r2SCAN meta-GGA gives Ba2ZnSb2 [Ibam] a calculated density of 5.36 g/cm^3 and an E_coh of 3.21 eV/atom. DFT (PBE) gives LaUN2 [R-3m] a largest site-resolved magnetic moment of 0.72 μ_B, a μ0M of 0.16 T, an absolute value of the spin polarization at EF of 63 % and a lowest energy among non-FM spin configurations, referenced to FM of 1 meV per magnetic atom. G0W0 from r2SCAN gives RbLiSiP2 [Cmme] a smallest direct energy gap from single-shot GW with r²SCAN orbitals and eigenvalues of 2.98 eV and a r2SCAN-based G0W0 direct–fundamental gap difference of 0.71 eV. DFT-LDA predicts that GaAlO3 [R3m] (+1% biaxial strain in the (0001) plane) (remark: doubtful: it relaxed to a cell whose proportions differ from the given one's by over 8%) has a V/N of 9.7 Å^3/atom. When Pd2MnIn (Fm-3m) is measured, the ordered moment is 4.3 μB (cubic, for Mn, 4.2 K). r2SCAN meta-GGA gives Pd2MnIn [Fm-3m] a largest site-resolved magnetic moment of 4.22 μ_B, a μ0M of 0.80 T and an absolute value of the spin polarization at EF of 18 %. DFT (PBE) gives NaLa(CO3)2 [Pmc2_1] a calculated direct band gap of 3.96 eV. PET-OMAD-S (machine-learned potential) predicts that Cu2AlInTe4 [I-4] has a formation enthalpy of -0.24 eV/atom. r2SCAN meta-GGA gives V4C2N [Pnma] (remark: the magnetic order is undecided) a net spin moment of 0.04 μB per atom. r2SCAN predicts that the La electrode on InP(110) with a spacer of MgS 3 planes thick has an electron injection barrier of -0.367 eV. DFT (PBEsol) predicts that the Bi_Ti defect in HfTiO4 [P2/c] (16.7% Bi) has a net μ_spin per cell of 1 μ_B and a highest spin moment of any atom of 0.115 μ_B. r2SCAN meta-GGA gives Li3RhIn2 [P-3m1] a calculated density of 5.89 g/cm^3, an energy relative to competing phases of 8 meV/atom and a N(EF) of 0.41 per eV per atom. When CoCl2 (R-3m) is measured, the volume is 21.09 Å³/atom (diffraction). r2SCAN+U predicts that CoCl2 [I-42d] has a V/N of 26.2 Å^3/atom. LAK gives AlB2-type NbB2 [P6/mmm] a density of electronic states g(E) within roughly 0.4 eV on either side of the Fermi level of 0.301 states/eV per atom. r2SCAN meta-GGA predicts that Na2Al2As2O [P-6m2] has a V/N of 19.4 Å^3/atom. Experimentally, ZnO (P63mc) has a density of 5.6 g/cm³ (zincite) and a cohesive energy of 3.8 eV per atom (heat of atomization, solid oxide). DFT (PBE) gives wurtzite ZnO [P63mc] a calculated density of 5.48 g/cm^3, an energy relative to competing phases of -890 meV/atom and an E_coh of 3.54 eV/atom. PBE+SOC gives a (001)-oriented film of ZrO2 (about 8 Å thick, with S for the outermost O) an IP of 6.46 eV. r2SCAN meta-GGA predicts that Sc2Ni2Hg [Cmmm] has a calculated density of 7.96 g/cm^3, an E_coh of 4.04 eV/atom and a N(EF) of 0.67 per eV per atom. HSEsol predicts that MgZnTeSe [Cc] has a calculated band-gap energy of 2.69 eV. r2SCAN meta-GGA gives Ni3Pd [R-3m] a formation enthalpy of 0.05 eV/atom. Experiment gives InP (P63mc) an electron mass of 0.078 m_e (nanostructure, along c, magneto-photoluminescence up to 29 T). GLLB-SC predicts that wurtzite InP has a conduction-band effective mass of 0.09 m_0. DFT (PBEsol) predicts that Al4ZrN5 [R3m] has a mean linear thermal expansion coefficient at 300 K (full QHA, PBEsol) of 5.0 ×10⁻⁶ K⁻¹ and a degree of compensation of positive thermal expansion by NTE modes at T = 300 K, calculated with PBEsol of 1 %. r2SCAN+U gives Li2CoO3 [C2/m] a V/N of 8.0 Å^3/atom. HSE06@PBE gives NaLi3C2O6 [C2/m] a calculated Eg (direct) of 5.755 eV. PBE+D3(BJ) gives the P_S defect (site 1 of 3) in Zr2S3Te [P3m1] (under +3% of biaxial strain in the (0001) plane (on the ordered crystal's own axes), 8.33% P) a density of electronic states g(E) within roughly 0.4 eV on either side of the Fermi level of 0.389 states/eV per atom. DFT (PBEsol) gives Rb2KFeF6 [P2_1/c] a calculated density of 3.64 g/cm^3. optB86b-vdW gives BiIO6 [R3] a calculated band-gap energy of 1.04 eV. DFT (PBE) gives Gd3ScS6 [Pmn2_1] a V/N of 21.4 Å^3/atom. PBEsol+SOC gives Hf3CN2 [P-3m1] a formation enthalpy of -1.62 eV/atom. r2SCAN meta-GGA predicts that VMoC [P3m1] has a V/N of 11.6 Å^3/atom. AM05 gives zinc-blende BeSe (-2.25% biaxial strain in the (001) plane) a conduction-band effective mass of 0.34 m_0. DFT (PBEsol) gives CuZr3Te6 [C2/m] a calculated density of 6.62 g/cm^3 and a N(EF) of 0.44 per eV per atom. PET-MAD-S 1.6 (machine-learned potential) predicts that VNbCN [P3m1] has a polycrystalline shear modulus in the Voigt-Reuss-Hill approximation of 171.9 GPa, an E_VRH of 424.7 GPa, an elastic constant C11 of 530.1 GPa, an elastic constant C12 of 197.4 GPa, an elastic constant C13 of 80.87 GPa and an elastic constant C33 of 624.8 GPa.